{"compound": "Ba3Sn2P4 (barium tin phosphide)", "space_group": "P21/c, No. 14", "method": "HSE06", "calculated band gap [eV]": 1.3}
{"compound": "distrontium titanate (Sr2TiO4)", "space_group": "P21/c, No. 14", "method": "HSE06", "calculated band gap [eV]": 5.9, "lab value": "Sr2TiO4 (Ruddlesden-Popper n=1 layered perovskite, tetragonal, I4/mmm): band gap 3.33 eV (powder, UV-Vis diffuse reflectance)"}
{"compound": "Ni2Pd2Si (nickel palladium silicide)", "space_group": "Cmmm, No. 65", "system": "superlattice with 1/1 periodicity", "method": "SOGGA", "calculated band gap [eV]": 0.0}
{"compound": "CaLaAgS3 (calcium lanthanum silver sulfide)", "space_group": "Pnma, No. 62", "method": "r2SCAN", "calculated band gap [eV]": 2.1}
{"compound": "K2SrNi(NO2)6", "space_group": "Fm-3", "method": "HSE06", "calculated band gap [eV]": 3.8}
{"compound": "phosphorus(III) fluoride (PF3)", "space_group": "Ama2, No. 40", "system": "biaxial ε∥ = +0.75%, (100) plane", "method": "HSE06+D3", "calculated band gap [eV]": 7.3}
{"compound": "potassium calcium trifluoride (KCaF3)", "space_group": "Pnma, No. 62", "method": "HSE06", "calculated band gap [eV]": 9.0, "lab value": "band gap 10.86 eV"}
{"compound": "ZrTiO4", "space_group": "I41md", "method": "HSE06", "calculated band gap [eV]": 3.9, "lab value": "ZrTiO4 (alloy, Pbcn): band gap 3.65 eV (diffuse reflectance at room temperature)"}